Computed values

hybrid DFT (HSE06) run on Ba1 Bi1 Li1 [Pnma] finished: calculated band gap = 0.91 eV
hybrid DFT (HSE06) run on As5 Cd1 Cu1 Ge1 Si2 [P1] finished: atomic volume = 22.4 Å³ per atom
AM05 run on Al1 Mo1 Ru2 [Fm3̄m] finished: lowest ω_opt(Γ) (< 0 if imaginary) = 171.8 cm^-1
r2SCAN+rVV10 run on BaS₃ (barium trisulfide) [P4̄2₁m] finished: G = 26 GPa, modulus of elasticity in tension = 65 GPa
DFT (r2SCAN) run on AgGaSnSe4 [I-4] finished: net spin moment = 0.00 μB per atom
DFT-PBE run on Hf1 Se1 Te1 [P3m1], ultrathin sheet, 2 layers (remark: doubtful: it includes the strain energy of another functional's geometry) finished: cleavage energy = -0.06 J/m²
DFT (r2SCAN) run on K1 Pd2 S3 [R3̄m] finished: ρ = 4.21 g/cm3, E_hull (compound itself excluded from the hull) = -8 meV atom⁻¹, cohesive energy (E_coh) = 3.71 eV atom⁻¹
DFT (r2SCAN) run on PtAuF6 [P-1] finished: maximum local moment m_max = 0.56 Bohr magnetons, μ_0M = 0.00 T, ferromagnetic stabilization energy relative to the lowest competing magnetic order = -1 meV per magnetic atom
PET-MAD-S 1.6 (machine-learned potential) run on Ni3Sn2P2 [R-3m] (remark: without LO-TO splitting) finished: highest phonon wavenumber at q = 0 (without LO–TO splitting) = 404 cm^-1
r2SCAN+rVV10 run on Cl6 Ru1 Tc1 [P3̄1m] finished: atomic volume = 23.2 Å³ per atom
DFT (r2SCAN) run on SrGa2GeO6 [C2/m] finished: largest principal effective mass of holes = 44.26 m_e, DOS effective mass m_d* for holes = 8.84 m_e, energy separation between the highest and second-highest valence bands at the VBM k-point = 0.19 eV, smallest separation ΔE_min to the next band for near-edge hole states = 0.01 eV
r2SCAN+rVV10 run on InO(OH) [Pmn21] finished: atomic volume = 9.9 Å³ per atom [expt.: volume = 9.80 Å³/atom (diffraction)]
optB86b-vdW run on Ir1 Sb1 Te1 [P2₁3] finished: ρ = 10.90 g/cm3, E_hull (compound itself excluded from the hull) = -83 meV atom⁻¹ [expt.: density = 11.2 g/cm³ (pyrite type, 298 K, ordered, X-ray density)]
DFT (r2SCAN) run on Ta2VMoC2 [P3m1] finished: average DOS within approximately ±0.2 eV of the Fermi level = 0.411 states/eV per atom, arithmetic mean of the Voigt and Reuss shear moduli = 134.4 GPa, Hill Young's modulus E_H = 344.3 GPa, c11 = 483.7 GPa, c12 = 158.7 GPa, c13 = 146.4 GPa
DFT (r2SCAN) run on Al1 H1 Ti3 [Pm3̄m] finished: lowest principal value of ρ_e-ph at 300 K from the r2SCAN functional = 74.63 μΩ-cm, maximum-to-minimum directional resistivity ratio from the r²SCAN functional = 1, electrical resistivity due to phonon scattering at 77 K, calculated with Ziman's formula and the r2SCAN functional = 8.24 μΩ-cm, temperature coefficient of the phonon-limited resistivity at 300 K in r2SCAN = 0.386 % per K, Drude momentum relaxation time at T = 300 K calculated with r²SCAN = 8.5 fs, plasma energy ħω_p (r2SCAN) = 2.79 eV
r2SCAN+rVV10 run on ordered Sr₀.₅Ca₀.₅SnN₂ [R3̄m] finished: atomic volume = 13.6 Å³ per atom
r2SCAN, of the electrons alone, at long wavelengths run on alpha-bismuth tetratitanate finished: refractive index = 2.455, optical birefringence = 0.133
hybrid DFT (HSE06) run on BaSiAs2 [I-4m2] finished: calculated direct band gap = 0.58 eV
hybrid DFT (HSE06) run on Br1 F3 Si1 [Aem2] finished: calculated direct band gap = 6.74 eV
DFT-PBEsol run on BaAlGeH [P3m1], +1.6% uniaxial strain along [0001] finished: unit-cell parameter a = 4.319 Å, lattice parameter c = 5.184 Å, ρ = 4.717 g/cm3, mean NN distance = 2.150 Å, minimum distance from H to its nearest neighbors = 1.745 Å, d_max from H to its first coordination shell = 1.745 Å [expt.: unstrained BaAlGeH (P3m1): a = 4.345, c = 5.216 Å (300 K, diffraction)]
hybrid DFT (HSE06) run on Hg2 O4 U1 [C2/m] finished: calculated direct band gap = 2.03 eV
DFT-PBEsol run on ordered Rb₀.₂Li₀.₈F [I4₁/amd], compare: mixture finished: PBEsol equilibrium volume = 10.98 Å³ per atom, E_f (PBEsol) = -2.855 eV atom⁻¹
DFT (r2SCAN) run on CaScO2 [R-3m] finished: net spin moment = 0.00 μB per atom
DFT (r2SCAN) run on Al2 Cu1 Ni1 [P4/mmm], +2% uniaxial strain along [001] finished: calculated band gap = 0.00 eV